First-principles data

[r²SCAN+D4] P2Br2Cl5 (R3): volume = 31.0 Å³ per atom
[r²SCAN+rVV10] Na3AlF6 (R-3), no spin: volume = 12.3 Å³ per atom [experimental value: Na3AlF6 (P21/c): volume 11.79 Å³/atom (295 K, diffraction)]
[DFT-PBEsol] indium gallium aluminum antimonide InGa2AlSb4 (Cm), external pressure of 3 GPa: volume = 28.5 Å³ per atom
[DFT-r2SCAN] intermetallic LaTiRh (P4/nmm): volume = 22.1 Å³ per atom
[DFT-r2SCAN] intermetallic ThCo (Cmcm): volume = 20.4 Å³ per atom [experimental value: volume 21.16 Å³/atom (diffraction)]
[DFT-PBE] defect chalcopyrite Al2HgSe4: volume = 26.9 Å³ per atom [experimental value: volume 24.99 Å³/atom (diffraction)]
[DFT-r2SCAN] uranium platinum gallium silicide UPt2GaSi (P4/nmm): volume = 18.2 Å³ per atom
[DFT-PBEsol] calcite-type scandium orthoborate: volume = 10.0 Å³ per atom [experimental value: volume 9.93 Å³/atom (diffraction)]
[SCAN] rubidium azide (RbN3) (P4/mmm), external pressure of 12 GPa: volume = 14.5 Å³ per atom
[DFT-HSE06] lead hafnium oxide (PbHfO3) (R3c): volume = 14.4 Å³ per atom [experimental value: PbHfO3 (Pbam): volume 14.12 Å³/atom (diffraction)]
[DFT (LDA)] rock-salt ZnO (Fm-3m): volume = 9.3 Å³ per atom [experimental value: ZnO (P63mc): volume 11.90 Å³/atom (293 K, diffraction)]
[DFT-r2SCAN] lithium iron sulfide LiFeS2 (R3m): volume = 19.8 Å³ per atom
[DFT-r2SCAN] intermetallic MgPd2Ag (I4/mmm): volume = 15.9 Å³ per atom
[r²SCAN+rVV10] lithium hexachloroindate (Li3InCl6) (P1): volume = 19.8 Å³ per atom
[DFT (LDA)] lanthanum palladium germanide LaPd2Ge2 (I4/mmm): volume = 18.5 Å³ per atom
[DFT-r2SCAN] K2O3(ClO4) (Cmcm): volume = 15.2 Å³ per atom
[r²SCAN+rVV10] InS (R-3m): volume = 23.4 Å³ per atom [experimental value: InS (Pnnm): volume 23.29 Å³/atom (diffraction)]
[r²SCAN+rVV10] ordered KBr0.5Cl2.5 (C2/m): volume = 28.6 Å³ per atom
[r²SCAN+rVV10] MgSeO3 (Pnma): volume = 11.2 Å³ per atom
[DFT-r2SCAN] potassium nickel sulfide KNi2S3 (R-3m): volume = 20.2 Å³ per atom
[DFT-r2SCAN] LaAlSiH (I41md): volume = 17.4 Å³ per atom
[GFN1-xTB (tight binding)] ordered Ga0.5Al0.5P (P-4m2), ε_biax = +2.4% in the (110) plane: volume = 22.4 Å³ per atom
[DFT-r2SCAN] Ba3Si4B4O17 (C2/c): volume = 12.3 Å³ per atom
[DFT-PBEsol] yttrium nickel boride YNi4B (P6/mmm): volume = 12.0 Å³ per atom
[PBEsol+D3] Ca2AsCl (R-3m): volume = 25.0 Å³ per atom
[r²SCAN+rVV10] paraelectric h-FeLuO3: volume = 12.0 Å³ per atom [experimental value: FeLuO3 (Pnma): volume 10.94 Å³/atom (diffraction)]
[Stillinger-Weber (force field)] ordered Cd0.5Hg0.5Se (R3m): volume = 27.9 Å³ per atom
[rev-vdW-DF2] CdCl2-type cadmium(II) bromide, ε_biax = -1.2% in the (0001) plane: volume = 28.7 Å³ per atom
[r²SCAN+D4] ThIBr (R3m): volume = 34.3 Å³ per atom
[r²SCAN+D4] mercury bromide Hg7Br4 (C2/m): volume = 34.0 Å³ per atom
[SevenNet-l3i5 (machine-learned potential)] VTi2CN2 (I4mm): volume = 9.5 Å³ per atom
[PBE+D3(BJ)] cubic boron monoarsenide (F-43m), ε_biax = +3% in the (001) plane: volume = 14.2 Å³ per atom [experimental value: unstrained BAs (F-43m): volume 13.63 Å³/atom (diffraction)]